Experimental results

- CsCdCl3 (Pm-3m, Z = 1, diffraction): cell volume (experimental) 140.6 Å³